MgSc2N (P63/mmc), +1.5% biaxial strain in the (0001) plane by r2SCAN => volume 18.3 Å³ per atom
BaAuZn (P-6m2) by r2SCAN => resistivity times mean free path along worst axis 15.9 ×10⁻¹⁶ Ω m²
Ga4SrBa3Si4 (P-6m2, #187) by r2SCAN => lowest optical phonon at the zone centre (negative if imaginary) -45.30 cm⁻¹
PuC10O2N2H10Cl4 (P-1, #2) by r²SCAN+rVV10 => electrons per atom (filled shells, Cl 3p) 5.5, band centre from the valence band top (filled shells, Cl 3p) -1.21 eV
Tc4C (R-3m, #166), spin-orbit: if heavy by linear response in r²SCAN => electron-phonon coupling λ 0.69
Y4PdSn8 (Pmm2) by r2SCAN => nearest neighbours (Pd–Sn) 2.56 Å, nearest neighbours (Sn–Sn) 2.89 Å, nearest neighbours (Y–Sn) 3.15 Å
SnAlAu6 (C2/m, #12), 119Sn Mössbauer spectroscopy by r2SCAN => isomer shift against CaSnO3 or SnO2 (Sn) 2.57 mm/s, quadrupole splitting (Sn) 0.61 mm/s, field gradient Vzz (Sn) -7.40 ×10²¹ V/m², field gradient's asymmetry (Sn) 0.11
Zr2N2Te (P-3m1, #164) by HSE06 => computed band gap 0.00 eV
SnZn2O4 (Pnma, #62) by Boltzmann equation in r²SCAN => share of the lattice thermal conductivity that is tunnelling between modes at 300 K by the Boltzmann equation in r2SCAN 3.58 %, ratio of the lattice thermal conductivity in r2SCAN at 300 K in the best direction to that in the worst 1.73, lattice thermal conductivity in r2SCAN at 300 K in the worst direction 4.38 W/(m K), mean width of the phonons, as a share of their frequency, in r2SCAN at 300 K 1.3 %, mean lattice thermal conductivity at 300 K by the Boltzmann equation in r2SCAN 6.21 W/(m K)
rock-salt BaSe (Fm-3m, #225), La replacing Ba by r²SCAN+rVV10 with HSE06 band edges => transition level above valence band (+1/0) 2.77 eV, transition level below conduction band (+1/0) 0.04 eV
Ir3Ta2MgSb3 (Cc, #9), Mg vacancy by r²SCAN with HSE06 band edges => transition level above valence band (0/-1) 0.05 eV, transition level below conduction band (0/-1) 1.47 eV, transition level above valence band (-1/-2) 0.23 eV, transition level below conduction band (-1/-2) 1.30 eV
Yb2TiB2O6 (C2/m, #12) by r²SCAN+U => Neel temperature 14 K, mean field temperature 22 K, Curie Weiss temperature -16 K, magnon bandwidth 6.5 meV, fastest magnon speed 3.2 km/s, slowest magnon speed 1.7 km/s
Ti (P6/mmm) by OFR2 => volume 16.7 Å³ per atom; vs measured: Ti (P63/mmc): volume = 17.66 Å³/atom (diffraction)
WSc6O12 (R-3, #148), +2.4% biaxial strain in the (0001) plane by HSE06 => volume 11.7 Å³ per atom; vs measured: unstrained WSc6O12 (R-3): volume = 11.64 Å³/atom (diffraction)
C22H32NiO4P2S4 (P-1, #2) by r²SCAN+rVV10 shifted to the HSE06 gap => refractive index at long wavelengths 1.75, electronic permittivity 3.06, refractive index at 589 nm 1.78, birefringence at long wavelengths 0.138, birefringence at 589 nm 0.151, Abbe number 32
Ti4CH3 (R-3m) by r2SCAN => density 4.50 g/cm³, energy above competing phases 70 meV/atom, cohesive energy 4.73 eV/atom, states at Fermi level 0.49 per eV per atom
Pm-3m HoMg(100) on I4/mmm BaO2(001) by r²SCAN+rVV10 (remark: this method failed a lab check: work of separation) => work of separation 7.35 J/m²
Ta2WAl (P4/mmm) by r2SCAN => resistivity times mean free path, ρλ (in the basal plane) 15.17 10⁻¹⁶ Ω m², resistivity times mean free path, ρλ (along c) 28.51 10⁻¹⁶ Ω m²
Mn4RhS8 (C2/m), at 300 K by r2SCAN => cubic forces at classical thermal displacements percent of harmonic 18, four phonon percent of heat carrying phonons scattering 4, tunnelling percent of conductivity 4
Ti3Te4 (C2/m, #12) by r²SCAN+rVV10 => states at the Fermi level 0.54 per eV per atom
Fe2EuBaO5 (P4/mmm, #123) by HSE06 => sizes of the largest moments within atomic spheres (Eu) 6.03 μB, sizes of the largest moments within atomic spheres (Fe) 3.76 μB
Y6Si2BiSe3 (C2/m, #12) by r²SCAN+rVV10 => reflectance (450 nm) 34 %, reflectance (550 nm) 33 %, reflectance (633 nm) 37 %, reflectance (650 nm) 38 %
Ho2CrS4 (Pca21) by r2SCAN (remark: 4f levels left out) => energy above hull 24 meV/atom, density 5.77 g/cm³, net moment without 4f moments 0.00 μB per formula unit
NbTaCaO6 (P-31c, #163), electrons in the conduction band by HSE06+SOC => Seebeck coefficient at 900 K (doping 1e+18 per cm³) -887 μV/K, Seebeck coefficient at 900 K (doping 1e+19 per cm³) -688 μV/K, Seebeck coefficient at 900 K (doping 1e+20 per cm³) -490 μV/K, Seebeck coefficient at 900 K (doping 1e+21 per cm³) -296 μV/K
YFe2B2 (P-1) by r2SCAN => formation energy -0.33 eV per atom
AuPdV (I4mm, #107) by r2SCAN => field gradient Vzz (V) 0.50 ×10²¹ V/m², quadrupole coupling size (V) 0.632 MHz, highest NQR line (V) 0.129 MHz, field gradient Vzz (Pd) 3.37 ×10²¹ V/m², field gradient's asymmetry (Pd) 0.05
C10H6N2O6Re2 (P21/m, #11) by r²SCAN+rVV10 => hole mass (along b) 6.7 m_e
ThTlSe2Cl (P21/m, #11) by r²SCAN+rVV10 => field gradient Vzz (Cl) 2.77 ×10²¹ V/m², field gradient's asymmetry (Cl) 0.36, quadrupole coupling size (Cl) 5.46 MHz, highest NQR line (Cl) 2.79 MHz
Sn4Cu3MgBa2 (P-4m2, #115) by r2SCAN => plasma frequency 4.43 eV, rms Fermi velocity 6.60 ×10⁵ m/s, resistivity times mean free path 17.2 ×10⁻¹⁶ Ω m², lowest plasma frequency 3.24 eV, highest plasma frequency 4.92 eV, resistivity times mean free path along best axis 13.9 ×10⁻¹⁶ Ω m²
Ni3Sr2O5 (Immm, #71) by PBEsol+DMFT => largest lasting moment of a d shell in the paramagnet 1.866 μB, largest instantaneous moment of a d shell 1.905 μB
SnZnSc4N2 (P-6m2, #187) by r2SCAN => plasma frequency 3.32 eV, rms Fermi velocity 3.14 ×10⁵ m/s, resistivity times mean free path 18.3 ×10⁻¹⁶ Ω m², lowest plasma frequency 1.40 eV, highest plasma frequency 3.94 eV, resistivity times mean free path along best axis 13.3 ×10⁻¹⁶ Ω m²
Al2Fe9Nb (P4/mmm, #123) by r2SCAN => reflectance (450 nm) 57 %, reflectance (550 nm) 61 %, reflectance (633 nm) 63 %, reflectance (650 nm) 63 %